Calculations on tetragonal NiMg<sub>7</sub>O<sub>8</sub> (P4/mmm, #123) (300 K) with r2SCAN+U yield a lattice component of thermal conductivity (κ<sub>l</sub>) of 35 W m-1 K-1, a κ<sub>L</sub> (isotopically pure) of 37 W m-1 K-1, a lattice thermal conductivity at a grain size of 100 nm of 15 W m-1 K-1, a phonon thermal diffusivity of 11 mm²/s, a constant-volume heat capacity of 3.33 MJ/(m³ K) and a heat-capacity-weighted anharmonic linewidth (% of frequency) of 0.79.
With DFT (r2SCAN), we obtain for NbO2 (P21/c) (at 300 K) a phonon thermal conductivity along the a axis of 8.9 W m-1 K-1, a lattice thermal conductivity along [010] of 7.9 W m-1 K-1 and a c-axis phonon thermal conductivity k<sub>ph</sub> of 9.1 W m-1 K-1. In experiments on NbO2 (I41/a), the thermal conductivity is 3 W/(m K) (film, 68 nm, in the basal plane, 295 K, time-domain thermoreflectance) and the thermal conductivity is 2.9 W/(m K) (film, 52 nm, along c, 295 K, time-domain thermoreflectance).
With r2SCAN+U, we obtain for trirutile MoCr<sub>2</sub>O<sub>6</sub> (300 K) a lattice component of thermal conductivity (κ<sub>l</sub>) of 23 W m-1 K-1, a κ<sub>L</sub> (isotopically pure) of 23 W m-1 K-1, a lattice thermal conductivity at a grain size of 100 nm of 13 W m-1 K-1, a phonon thermal diffusivity of 7.8 mm²/s, a constant-volume heat capacity of 2.90 MJ/(m³ K) and a heat-capacity-weighted anharmonic linewidth (% of frequency) of 1.1.
Calculations on monoclinic V<sub>2</sub>La<sub>5</sub>O<sub>12</sub> (C2, #5) (300 K) with r2SCAN+U yield a lattice component of thermal conductivity (κ<sub>l</sub>) of 2.3 W m-1 K-1, a κ<sub>L</sub> (isotopically pure) of 2.3 W m-1 K-1, a lattice thermal conductivity at a grain size of 100 nm of 1.9 W m-1 K-1, a phonon thermal diffusivity of 1.0 mm²/s, a constant-volume heat capacity of 2.23 MJ/(m³ K) and a heat-capacity-weighted anharmonic linewidth (% of frequency) of 4.6.
Calculations on trigonal ordered Ge<sub>0.125</sub>Si<sub>0.875</sub>O<sub>2</sub> (P3<sub>1</sub>21, #152) (300 K) with DFT (r2SCAN) yield a phonon thermal conductivity along the a axis of 2.8 W m-1 K-1, a lattice thermal conductivity along [010] of 2.8 W m-1 K-1 and a c-axis phonon thermal conductivity k<sub>ph</sub> of 5.2 W m-1 K-1.
With r2SCAN+rVV10, we obtain for tetragonal MnCoSe<sub>2</sub> (P-4m2, #115) (300 K) a phonon thermal conductivity along the a axis of 5.3 W m-1 K-1, a lattice thermal conductivity along [010] of 5.3 W m-1 K-1 and a c-axis phonon thermal conductivity k<sub>ph</sub> of 1.2 W m-1 K-1.
With DFT (r2SCAN), we obtain for GdMoO4F (P21/c) (at 300 K) a lattice component of thermal conductivity (κ<sub>l</sub>) of 2.1 W m-1 K-1, a κ<sub>L</sub> (isotopically pure) of 2.1 W m-1 K-1, a lattice thermal conductivity at a grain size of 100 nm of 1.7 W m-1 K-1, a phonon thermal diffusivity of 0.94 mm²/s, a constant-volume heat capacity of 2.22 MJ/(m³ K) and a heat-capacity-weighted anharmonic linewidth (% of frequency) of 3.4.
Calculations on monoclinic In<sub>3</sub>TlS<sub>5</sub> (C2/m, #12) (300 K) with DFT (r2SCAN) yield a lattice component of thermal conductivity (κ<sub>l</sub>) of 0.73 W m-1 K-1, a κ<sub>L</sub> (isotopically pure) of 0.73 W m-1 K-1, a lattice thermal conductivity at a grain size of 100 nm of 0.68 W m-1 K-1, a phonon thermal diffusivity of 0.46 mm²/s, a constant-volume heat capacity of 1.59 MJ/(m³ K) and a heat-capacity-weighted anharmonic linewidth (% of frequency) of 5.9.
Calculations on rhombohedral Ga<sub>2</sub>SrP<sub>2</sub> (R-3m, #166) (300 K) with DFT (r2SCAN) yield a phonon thermal conductivity along the a axis of 12 W m-1 K-1, a lattice thermal conductivity along [010] of 12 W m-1 K-1 and a c-axis phonon thermal conductivity k<sub>ph</sub> of 9.8 W m-1 K-1.
With DFT (r2SCAN), we obtain for hexagonal Tl<sub>3</sub>AsO<sub>4</sub> (P6<sub>3</sub>, #173) (300 K) a phonon thermal conductivity along the a axis of 0.48 W m-1 K-1, a lattice thermal conductivity along [010] of 0.48 W m-1 K-1 and a c-axis phonon thermal conductivity k<sub>ph</sub> of 1.0 W m-1 K-1.
Calculations on Be2TeSe (P-4m2) (at 600 K) with DFT (r2SCAN) yield a lattice component of thermal conductivity (κ<sub>l</sub>) of 21 W m-1 K-1, a κ<sub>L</sub> (isotopically pure) of 24 W m-1 K-1, a lattice thermal conductivity at a grain size of 100 nm of 12 W m-1 K-1, a phonon thermal diffusivity of 11 mm²/s, a constant-volume heat capacity of 1.97 MJ/(m³ K) and a heat-capacity-weighted anharmonic linewidth (% of frequency) of 1.0.
With r2SCAN+U, we obtain for tetragonal Co<sub>2</sub>NiF<sub>6</sub> (P4<sub>2</sub>/mnm, #136) (600 K) a phonon thermal conductivity along the a axis of 4.2 W m-1 K-1, a lattice thermal conductivity along [010] of 4.2 W m-1 K-1 and a c-axis phonon thermal conductivity k<sub>ph</sub> of 6.9 W m-1 K-1.
Calculations on monoclinic Ga<sub>2</sub>BaO<sub>4</sub> (Cc, #9) (300 K) with DFT (r2SCAN) yield a lattice component of thermal conductivity (κ<sub>l</sub>) of 2.7 W m-1 K-1, a κ<sub>L</sub> (isotopically pure) of 2.7 W m-1 K-1, a lattice thermal conductivity at a grain size of 100 nm of 1.9 W m-1 K-1, a phonon thermal diffusivity of 1.4 mm²/s, a constant-volume heat capacity of 1.99 MJ/(m³ K) and a heat-capacity-weighted anharmonic linewidth (% of frequency) of 2.0.
Calculations on trigonal IrAlScO<sub>6</sub> (P-31c, #163) (300 K) with DFT (r2SCAN) yield a phonon thermal conductivity along the a axis of 12 W m-1 K-1, a lattice thermal conductivity along [010] of 12 W m-1 K-1 and a c-axis phonon thermal conductivity k<sub>ph</sub> of 8.6 W m-1 K-1.
With DFT (r2SCAN), we obtain for hexagonal Al<sub>5</sub>W (P6<sub>3</sub>22, #182) (600 K) (remark: metallic, and in good metals electrons carry most of the heat; by r2SCAN, their part is 68 W/(m K) at 300 K; the lattice part leaves out scattering by electrons, so may be too high) a lattice component of thermal conductivity (κ<sub>l</sub>) of 4.9 W m-1 K-1, a κ<sub>L</sub> (isotopically pure) of 4.9 W m-1 K-1, a lattice thermal conductivity at a grain size of 100 nm of 3.8 W m-1 K-1, a phonon thermal diffusivity of 1.8 mm²/s, a constant-volume heat capacity of 2.65 MJ/(m³ K) and a heat-capacity-weighted anharmonic linewidth (% of frequency) of 2.0.
With DFT (r2SCAN), we obtain for rhombohedral Al<sub>8</sub>C<sub>3</sub>N<sub>4</sub> (R-3m, #166) (300 K) (remark: metallic, and in good metals electrons carry most of the heat; the lattice part leaves out scattering by electrons, so may be too high) a phonon thermal conductivity along the a axis of 61 W m-1 K-1, a lattice thermal conductivity along [010] of 61 W m-1 K-1 and a c-axis phonon thermal conductivity k<sub>ph</sub> of 35 W m-1 K-1.
With DFT (r2SCAN), we obtain for cubic SnCoNb (F-43m, #216) (600 K) a lattice component of thermal conductivity (κ<sub>l</sub>) of 11 W m-1 K-1, a κ<sub>L</sub> (isotopically pure) of 11 W m-1 K-1, a lattice thermal conductivity at a grain size of 100 nm of 8.1 W m-1 K-1, a phonon thermal diffusivity of 4.7 mm²/s, a constant-volume heat capacity of 2.34 MJ/(m³ K) and a heat-capacity-weighted anharmonic linewidth (% of frequency) of 1.2.
With r2SCAN+rVV10, we obtain for tetragonal GaCuI<sub>4</sub> (I-4, #82) (300 K) a phonon thermal conductivity along the a axis of 0.68 W m-1 K-1, a lattice thermal conductivity along [010] of 0.68 W m-1 K-1 and a c-axis phonon thermal conductivity k<sub>ph</sub> of 1.1 W m-1 K-1.
Calculations on monoclinic CuTi<sub>2</sub>O<sub>10</sub>P<sub>2</sub> (P2<sub>1</sub>/c, #14) (600 K) with DFT (r2SCAN) yield a phonon thermal conductivity along the a axis of 2.3 W m-1 K-1, a lattice thermal conductivity along [010] of 2.5 W m-1 K-1 and a c-axis phonon thermal conductivity k<sub>ph</sub> of 2.0 W m-1 K-1.
Calculations on AlH3 (Fd-3m) (at 300 K) with DFT (r2SCAN) yield a lattice component of thermal conductivity (κ<sub>l</sub>) of 36 W m-1 K-1, a κ<sub>L</sub> (isotopically pure) of 36 W m-1 K-1, a lattice thermal conductivity at a grain size of 100 nm of 17 W m-1 K-1, a phonon thermal diffusivity of 26 mm²/s, a constant-volume heat capacity of 1.40 MJ/(m³ K) and a heat-capacity-weighted anharmonic linewidth (% of frequency) of 0.92.
With DFT (r2SCAN), we obtain for orthorhombic ScNaP<sub>2</sub>S<sub>6</sub> (Fdd2, #43) (600 K) a lattice component of thermal conductivity (κ<sub>l</sub>) of 0.72 W m-1 K-1, a κ<sub>L</sub> (isotopically pure) of 0.72 W m-1 K-1, a lattice thermal conductivity at a grain size of 100 nm of 0.67 W m-1 K-1, a phonon thermal diffusivity of 0.46 mm²/s, a constant-volume heat capacity of 1.56 MJ/(m³ K) and a heat-capacity-weighted anharmonic linewidth (% of frequency) of 6.9.
Calculations on orthorhombic MnSiN<sub>2</sub> (Pna2<sub>1</sub>, #33) (600 K) with DFT (r2SCAN) yield a lattice component of thermal conductivity (κ<sub>l</sub>) of 17 W m-1 K-1, a κ<sub>L</sub> (isotopically pure) of 17 W m-1 K-1, a lattice thermal conductivity at a grain size of 100 nm of 7.4 W m-1 K-1, a phonon thermal diffusivity of 5.0 mm²/s, a constant-volume heat capacity of 3.38 MJ/(m³ K) and a heat-capacity-weighted anharmonic linewidth (% of frequency) of 1.4.
Calculations on wurtzite AlP (600 K) with DFT (r2SCAN) yield a lattice component of thermal conductivity (κ<sub>l</sub>) of 39 W m-1 K-1, a κ<sub>L</sub> (isotopically pure) of 39 W m-1 K-1, a lattice thermal conductivity at a grain size of 100 nm of 20 W m-1 K-1, a phonon thermal diffusivity of 20 mm²/s, a constant-volume heat capacity of 1.91 MJ/(m³ K) and a heat-capacity-weighted anharmonic linewidth (% of frequency) of 0.78.
Calculations on monoclinic CrSrO<sub>4</sub> (300 K) with DFT (r2SCAN) yield a lattice component of thermal conductivity (κ<sub>l</sub>) of 1.4 W m-1 K-1, a κ<sub>L</sub> (isotopically pure) of 1.4 W m-1 K-1, a lattice thermal conductivity at a grain size of 100 nm of 1.3 W m-1 K-1, a phonon thermal diffusivity of 0.67 mm²/s, a constant-volume heat capacity of 2.14 MJ/(m³ K) and a heat-capacity-weighted anharmonic linewidth (% of frequency) of 4.1.